Simulation summary

| compound | space group | system | theory | remark | result | experiment |
|---|---|---|---|---|---|---|
| CuAu-type NiPt | - | - | PBEsol+DMFT | - | Sommerfeld constant 14.148 mJ/(mol K²) | Pt0.5Ni0.5 (alloy, disordered fcc, Fm-3m): Sommerfeld coefficient = 12.81 mJ/(mol K²) (polycrystal, disordered, low-temperature specific heat) |
| Sr6Mn2RuO12 | C2/m, no. 12 | - | r2SCAN+U | - | energy above hull (E_hull) 0.0 meV atom⁻¹; density of states at the Fermi level 0.04 per eV per atom; bare Sommerfeld coefficient 1.9 mJ/(mol K²); calculated density 5.48 g cm⁻³ | - |
| Ca2Ir3Al | R-3m, no. 166 | - | r²SCAN | - | energy above hull (E_hull) 30 meV atom⁻¹; cohesive energy per atom 5.50 eV atom⁻¹; density of states at the Fermi level 0.62 per eV per atom; bare Sommerfeld coefficient 8.70 mJ/(mol K²); calculated density 10.64 g cm⁻³; formation enthalpy with spin-orbit coupling -0.640 eV atom⁻¹ | - |
| La2AlSi2 | Pbam, no. 55 | - | r²SCAN | - | energy above hull (E_hull) 98 meV atom⁻¹; cohesive energy per atom 4.83 eV atom⁻¹; density of states at the Fermi level 0.39 per eV per atom; bare Sommerfeld coefficient 4.60 mJ/(mol K²); calculated density 4.96 g cm⁻³ | - |
| Y2Rh3Pt | R-3m, no. 166 | - | r²SCAN | - | energy above hull (E_hull) 0.0 meV atom⁻¹; cohesive energy per atom 5.93 eV atom⁻¹; density of states at the Fermi level 0.65 per eV per atom; bare Sommerfeld coefficient 9.18 mJ/(mol K²); calculated density 10.59 g cm⁻³; formation enthalpy with spin-orbit coupling -0.888 eV atom⁻¹ | - |
| ZrO2 | P4_2/nmc, no. 137 | - | a learned potential, harmonic, on a structure that the potential relaxed and DFT didn't | - | upper-to-lower edge frequency ratio of the lowest phonon band gap (machine-learning potential, 1 if no gap) 1.02; ZPE (MLIP) 70.8 meV atom⁻¹; vibrational entropy at 298 K by a learned potential 52.5 J/(mol K) | ZrO2 (P21/c): standard entropy = 50.4 J/(mol K) (298.15 K, evaluated compilation) |
| LaRh3 | R-3m | - | r²SCAN | - | isochoric heat capacity CV at T = 50 K 41.6 J/(mol K); isochoric heat capacity CV at T = 100 K 74.4 J/(mol K); isochoric heat capacity CV at T = 200 K 92.0 J/(mol K); isochoric heat capacity CV at T = 298 K 96.0 J/(mol K); isochoric heat capacity CV at T = 600 K 98.8 J/(mol K); isochoric heat capacity CV at T = 1000 K 99.6 J/(mol K) | - |
| SrAuZn2Ga | Imm2 | - | r²SCAN | - | energy above hull (E_hull) 56 meV atom⁻¹; cohesive energy per atom 2.64 eV atom⁻¹; density of states at the Fermi level 0.49 per eV per atom; bare Sommerfeld coefficient 5.80 mJ/(mol K²); calculated density 7.75 g cm⁻³; formation enthalpy with spin-orbit coupling -0.449 eV atom⁻¹ | - |
| Ca2PdGa3 | Fmmm, no. 69 | - | r²SCAN | - | energy above hull (E_hull) 56 meV atom⁻¹; cohesive energy per atom 3.44 eV atom⁻¹; density of states at the Fermi level 0.45 per eV per atom; bare Sommerfeld coefficient 6.36 mJ/(mol K²); calculated density 5.19 g cm⁻³ | - |
| LaYPS | R3m, no. 160 | - | r²SCAN | - | energy above hull (E_hull) 24 meV atom⁻¹; cohesive energy per atom 5.75 eV atom⁻¹; density of states at the Fermi level 0.34 per eV per atom; bare Sommerfeld coefficient 3.20 mJ/(mol K²); calculated density 4.96 g cm⁻³ | - |
| Td-WTe2 | - | - | r2SCAN+rVV10 | - | isobaric heat capacity at 300 K 72.3 J/(mol K); specific heat (300 K) 0.165 J/g·K; molar electronic heat capacity Ce 0.3 J/(mol K) | - |
| RhTeCl | C2/m, no. 12 | - | r2SCAN+rVV10 | - | vibrational entropy at 50 K 10.8 J/(mol K); vibrational entropy at 100 K 33.6 J/(mol K); vibrational entropy at 200 K 73.5 J/(mol K); vibrational entropy at 298 K 100.8 J/(mol K); vibrational entropy at 600 K 151.5 J/(mol K); vibrational entropy at 1000 K 189.3 J/(mol K) | - |
| C8H8CoN4O2S2 | P21/c | - | r2SCAN+rVV10 | - | isochoric heat capacity CV at T = 50 K 65 J/(mol K); isochoric heat capacity CV at T = 100 K 138 J/(mol K); isochoric heat capacity CV at T = 200 K 230 J/(mol K); isochoric heat capacity CV at T = 298 K 292 J/(mol K); isochoric heat capacity CV at T = 600 K 425 J/(mol K); isochoric heat capacity CV at T = 1000 K 510 J/(mol K) | - |
| VCo3 | P6_3/mmc, no. 194 | (0001) surface, 12.0 Å slab | PBEsol+DMFT | - | Sommerfeld constant 23.184 mJ/(mol K²) | - |
| Hf2Zr2C3O | R-3m, no. 166 | - | r²SCAN | - | energy above hull (E_hull) 34 meV atom⁻¹; cohesive energy per atom 7.75 eV atom⁻¹; density of states at the Fermi level 0.30 per eV per atom; bare Sommerfeld coefficient 5.68 mJ/(mol K²); calculated density 9.75 g cm⁻³; formation enthalpy with spin-orbit coupling -1.521 eV atom⁻¹ | - |
| Sr2PdP3 | P21/c | - | r²SCAN | - | energy above hull (E_hull) 7 meV atom⁻¹; cohesive energy per atom 4.02 eV atom⁻¹; density of states at the Fermi level 0.42 per eV per atom; bare Sommerfeld coefficient 5.88 mJ/(mol K²); calculated density 4.59 g cm⁻³ | - |
| Sr9Sb3N2 | P-3m1, no. 164 | - | r2SCAN+rVV10 | - | energy above hull (E_hull) 56 meV atom⁻¹; cohesive energy per atom 3.55 eV atom⁻¹; density of states at the Fermi level 0.19 per eV per atom; bare Sommerfeld coefficient 6.2 mJ/(mol K²); calculated density 4.62 g cm⁻³; formation enthalpy with spin-orbit coupling -1.012 eV atom⁻¹ | - |
| Y3Pt3Al8 | C2/m, no. 12 | - | r²SCAN | - | energy above hull (E_hull) 64 meV atom⁻¹; cohesive energy per atom 5.07 eV atom⁻¹; density of states at the Fermi level 0.31 per eV per atom; bare Sommerfeld coefficient 10.2 mJ/(mol K²); calculated density 6.95 g cm⁻³; formation enthalpy with spin-orbit coupling -0.914 eV atom⁻¹ | - |
| Ta3Te2 | I4/mmm, no. 139 | - | first-order quasi-harmonic phonons in HSE06+D3 (with r2SCAN's k-mesh correction) | relaxed again to a c axis 8% shorter than its try's | HSE06 direction-averaged linear CTE at 300 K 7.9 ppm/°C; HSE06 average coefficient of linear thermal expansion between 300 and 1000 K 8.1 ppm/°C; HSE06 Grüneisen parameter γ at 300 K 1.09; HSE06-calculated thermal pressure slope αV·KT at 300 K 2.13 MPa/K; constant-pressure heat capacity Cp at 300 K (HSE06) 122.5 J/(mol K) | - |
| Mn2Ga5 | P4/mbm, no. 127 | - | r²SCAN | - | vibrational entropy at 50 K 19.6 J/(mol K); vibrational entropy at 100 K 75.6 J/(mol K); vibrational entropy at 200 K 170.1 J/(mol K); vibrational entropy at 298 K 234.5 J/(mol K); vibrational entropy at 600 K 353.5 J/(mol K); vibrational entropy at 1000 K 441.7 J/(mol K) | - |
| Y2Ni4GeAs3 | P-4m2, no. 115 | - | r²SCAN | - | energy above hull (E_hull) 57 meV atom⁻¹; cohesive energy per atom 4.77 eV atom⁻¹; density of states at the Fermi level 0.45 per eV per atom; bare Sommerfeld coefficient 10.6 mJ/(mol K²); calculated density 7.48 g cm⁻³ | - |
| amorphous Si0.72Zr0.23P0.05O2.02 | - | - | r2SCAN+rVV10 | a learned potential made the glass | phonon entropy at 300 K 1.89 k_B per atom; zero-point vibrational energy 96.3 meV atom⁻¹ | - |
| Eu3Al2Ge4 | C2/m, no. 12 | - | r²SCAN | - | energy above hull (E_hull) 5 meV atom⁻¹; cohesive energy per atom 3.89 eV atom⁻¹; density of states at the Fermi level 0.27 per eV per atom; bare Sommerfeld coefficient 5.67 mJ/(mol K²); calculated density 6.45 g cm⁻³ | - |
| SrAl2Si2 | Pnma, no. 62 | - | r²SCAN | - | energy above hull (E_hull) 31 meV atom⁻¹; cohesive energy per atom 3.99 eV atom⁻¹; density of states at the Fermi level 0.06 per eV per atom; bare Sommerfeld coefficient 0.70 mJ/(mol K²); calculated density 2.95 g cm⁻³ | - |
| Zr6P2S | C2/m, no. 12 | - | r²SCAN | - | energy above hull (E_hull) 51 meV atom⁻¹; cohesive energy per atom 6.05 eV atom⁻¹; density of states at the Fermi level 0.71 per eV per atom; bare Sommerfeld coefficient 14.94 mJ/(mol K²); calculated density 6.09 g cm⁻³ | - |
| Zr5Te4 | I4/m, no. 87 | - | r²SCAN | - | isochoric heat capacity CV at T = 50 K 77.4 J/(mol K); isochoric heat capacity CV at T = 100 K 159.3 J/(mol K); isochoric heat capacity CV at T = 200 K 204.3 J/(mol K); isochoric heat capacity CV at T = 298 K 215.1 J/(mol K); isochoric heat capacity CV at T = 600 K 222.3 J/(mol K); isochoric heat capacity CV at T = 1000 K 223.2 J/(mol K) | - |
| La2BiTe | R-3m, no. 166 | - | r2SCAN+rVV10 | - | energy above hull (E_hull) 0.0 meV atom⁻¹; cohesive energy per atom 4.97 eV atom⁻¹; density of states at the Fermi level 0.46 per eV per atom; bare Sommerfeld coefficient 4.36 mJ/(mol K²); calculated density 7.27 g cm⁻³; formation enthalpy with spin-orbit coupling -1.583 eV atom⁻¹ | - |
| Rb3Na2OsO6 | C2/m, no. 12 | - | r²SCAN | - | energy above hull (E_hull) 34 meV atom⁻¹; cohesive energy per atom 3.97 eV atom⁻¹; density of states at the Fermi level 0.13 per eV per atom; bare Sommerfeld coefficient 3.8 mJ/(mol K²); calculated density 5.23 g cm⁻³; formation enthalpy with spin-orbit coupling -1.505 eV atom⁻¹ | - |
| Ir5Sn7 | I4mm, no. 107 | - | r²SCAN | - | isochoric heat capacity CV at T = 50 K 118 J/(mol K); isochoric heat capacity CV at T = 100 K 222 J/(mol K); isochoric heat capacity CV at T = 200 K 276 J/(mol K); isochoric heat capacity CV at T = 298 K 288 J/(mol K); isochoric heat capacity CV at T = 600 K 296 J/(mol K); isochoric heat capacity CV at T = 1000 K 299 J/(mol K) | - |
| Ca3La2Sb3O14 | C2/m, no. 12 | - | r²SCAN | - | energy above hull (E_hull) 47 meV atom⁻¹; cohesive energy per atom 5.39 eV atom⁻¹; density of states at the Fermi level 0.29 per eV per atom; bare Sommerfeld coefficient 15.2 mJ/(mol K²); calculated density 5.44 g cm⁻³; formation enthalpy with spin-orbit coupling -2.593 eV atom⁻¹ | - |
| Pt2Ga3 with Sn on 6 of 12 Ga sites | - | - | r²SCAN | it fails the test of stability | volume change vs. the unreacted elements -2.95 %; ΔHf -0.524 eV/atom; E(compound) − E(competing phases) 0.10 eV/atom | - |
| LaRhS3 | Pnma, no. 62 | element: Rh | r2SCAN+rVV10, harmonic | - | edge wavenumber ratio ν_high/ν_low for the first gap in the r2SCAN lattice vibration spectrum (1 in the absence of a gap) 1; zero-point energy (r2SCAN) 40.4 meV atom⁻¹; vibrational entropy S_vib at 298 K (r2SCAN) 138.5 J/(mol K); rhodium phonon band centre ωav (r2SCAN) 186 cm^-1; ⟨F⟩_Rh (r²SCAN) 246 N/m; 1D u_rms(Rh) at 0 K (r2SCAN) 0.0329 Å | - |